Computed values

We ran r2SCAN on Gd<sub>2</sub>Te<sub>4</sub>O<sub>11</sub> in C2/c, no. 15 and found that its cell volume per atom is 15 Å³ per atom. When Gd2Te4O11 (C2/c) is measured, the volume is 14.67 Å³/atom (diffraction). When CaPb<sub>2</sub>SnTe<sub>3</sub>S in Pm, no. 6 is calculated with PBEsol, the cell volume per atom is 31 Å³ per atom. When Sc3Pt2 in P-3m1 is calculated with HSE06, the cell volume per atom is 20 Å³ per atom. When ScRuGa<sub>5</sub> in P4/mmm, no. 123 is calculated with r2SCAN, the cell volume per atom is 17 Å³ per atom. When post-spinel NaMn<sub>2</sub>O<sub>4</sub> is calculated with r2SCAN, the cell volume per atom is 10 Å³ per atom. When LiZn<sub>2</sub>AlTe<sub>4</sub> in I-42m, no. 121 is calculated with r2SCAN+rVV10, the cell volume per atom is 29 Å³ per atom. When TiPtNiAl in F-43m, no. 216 is calculated with SCAN, the cell volume per atom is 14 Å³ per atom. When Sn3Pb2Si3 in Amm2 (at 2 GPa) is calculated with PBEsol, the cell volume per atom is 29 Å³ per atom. We ran r2SCAN+rVV10 on Ru<sub>3</sub>Bi<sub>5</sub> in P-1, no. 2 and found that its cell volume per atom is 28 Å³ per atom. We ran r2SCANh on V4O7 in P-1 and found that its cell volume per atom is 10 Å³ per atom. Experiment gives V4O7 (P-1) a volume of 9.82 Å³/atom (diffraction). We ran rev-vdW-DF2 on Ta<sub>5</sub>V in Cmmm, no. 65 and found that its cell volume per atom is 17 Å³ per atom. When Y<sub>4</sub>Ni<sub>2</sub>Ru in C2/m, no. 12 is calculated with r2SCAN, the cell volume per atom is 22 Å³ per atom. When Ti2Pd3NiGe3 in Amm2 is calculated with r2SCAN, the cell volume per atom is 15 Å³ per atom. We ran r2SCAN on TiGe in P-6m2, no. 187 and found that its cell volume per atom is 22 Å³ per atom. When KNaCu2TeSe in C2/m is calculated with r2SCAN+D3(BJ), the cell volume per atom is 23 Å³ per atom. We ran r2SCAN on Mg<sub>2</sub>Pt<sub>5</sub>In in Pbam, no. 55 and found that its cell volume per atom is 16 Å³ per atom. When Tl<sub>2</sub>S in P-3m1, no. 164 is calculated with HSE06+D3, the cell volume per atom is 29 Å³ per atom. Experimentally, it has a volume of 28.71 Å³/atom (diffraction). We ran PET-OMat-S (machine-learned potential) on Hg<sub>4</sub>S<sub>2</sub>SeTe in C2/m, no. 12 and found that its cell volume per atom is 24 Å³ per atom. When Ba2MgH6 in P-3m1 is calculated with r2SCAN+rVV10, the cell volume per atom is 14 Å³ per atom. When TiCo<sub>2</sub>Ir in P4/mmm, no. 123 is calculated with r2SCAN, the cell volume per atom is 13 Å³ per atom. When CaMg<sub>2</sub>Bi<sub>2</sub> in P-3m1, no. 164 is calculated with PET-OMAD-S (machine-learned potential), the cell volume per atom is 29 Å³ per atom. As measured, CaMg2Bi2 (P-3m1) has a volume of 29.76 Å³/atom (diffraction). We ran r2SCAN+rVV10 on SrCoAl<sub>6</sub> in P4/mmm, no. 123 and found that its cell volume per atom is 19 Å³ per atom. When Rh<sub>6</sub>SnSb in Fm-3m, no. 225 is calculated with r2SCAN, the cell volume per atom is 15 Å³ per atom. When SrBi2TiO6 in R3 (at 4 GPa) is calculated with r2SCAN+D3(BJ), the cell volume per atom is 14 Å³ per atom.